First-principles data

* Ge4TeSe3 (R3m): hybrid DFT (HSE06) calculated VBM–CBM gap 0.36 eV
* Sr<sub>4</sub>Te<sub>3</sub> (R-3m, rhombohedral), at p = 2 GPa: DFT-PBEsol lowest zone-centre optic mode frequency (negative when imaginary) 42.65 cm⁻¹
* Ca<sub>8</sub>RhSn<sub>2</sub> (C2/m, monoclinic): DFT (r2SCAN) mean Ca Bader volume 18.3 Å3, mean Rh Bader volume 67.4 Å3, mean Sn Bader volume 62.2 Å3
* C<sub>8</sub>H<sub>16</sub>CuN<sub>8</sub>Pt (P-1, triclinic): r2SCAN+rVV10 E<sub>hull</sub> 154 meV atom⁻¹, cohesive energy 4.44 eV per atom, theoretical density 2.46 g/cm³, SOC-corrected formation energy -0.094 eV per atom
* As<sub>2</sub>Te<sub>2</sub>S (R-3m, rhombohedral), hole-type charge carriers: r2SCAN + SOC (remark: The undoped crystal's own electrons and holes change the coefficient by 10 μV/K or more up to 10¹⁸ per cm³ at 600 K and up to 10¹⁹ at 900 K, and the second set's often at heavier doping and lower temperature too. Those values hang on the gap, and on giving electrons and holes the same relaxation time. r2SCAN usually makes a gap too narrow. HSE06 gives these bands a gap of 0.81 eV) largest ratio of power factor to scattering time at 300 K 28 ×10¹⁰ W/(m K² s), largest ratio of power factor to scattering time at 600 K 74 ×10¹⁰ W/(m K² s), largest ratio of power factor to scattering time at 900 K 110 ×10¹⁰ W/(m K² s)
* chalcopyrite GaAlAs2 (I-42d), Ga vacancy: r2SCAN with HSE06 band edges number of unpaired electrons (q = -1) 2, number of unpaired electrons (q = -2) 1, number of unpaired electrons (q = -3) 0.00
* ThRuSi<sub>3</sub>(101) slab (I4mm, tetragonal): DFT (r2SCAN) γ<sub>surf</sub> 1.70 J m-2
* RbAg<sub>2</sub>F<sub>5</sub> (C2/c, monoclinic): r2SCAN shifted to the HSE06 gap long-wavelength refractive index 1.96, optical permittivity ε<sub>opt</sub> 3.82, refractive index n (λ = 589 nm) 2.35, zero-frequency electronic birefringence Δn(0) 0.540, optical birefringence at 589 nm 0.930, threshold energy for direct absorption of 1 per micrometer 2.54 eV
* La<sub>2</sub>RhAgBi<sub>4</sub> (P-4m2, tetragonal): r2SCAN+rVV10 reflectivity (450 nm) 42 %, reflectivity (550 nm) 49 %, reflectivity (633 nm) 50 %, reflectivity (650 nm) 49 %
* amorphous La–Al–O (20 at.% La, 20 at.% Al and 60 at.% O), Hf substituting for La (Hf<sub>La</sub>): hybrid DFT (HSE06) (remark: this method missed its lab check; a learned potential made the glass) standard deviation over sites of the vertical charge transition level above the VBM, charge 0 to +1 0.14 eV, standard deviation over sites of the vertical charge transition level above the VBM, charge -1 to 0 1.16 eV
* BaSn<sub>2</sub>O<sub>3</sub> (C2, monoclinic): DFT (r2SCAN) hole effective mass at 9° from the normal to the ab plane 1.4 m0, hole eff. mass (9° from a) 4.0 m0, m*<sub>h</sub>,b 6.6 m0
* K<sub>3</sub>SbSe<sub>4</sub> (R3c, rhombohedral): r2SCAN+rVV10 volume per atom 31.4 Å3/atom; vs observed: volume 31.74 Å³/atom (diffraction)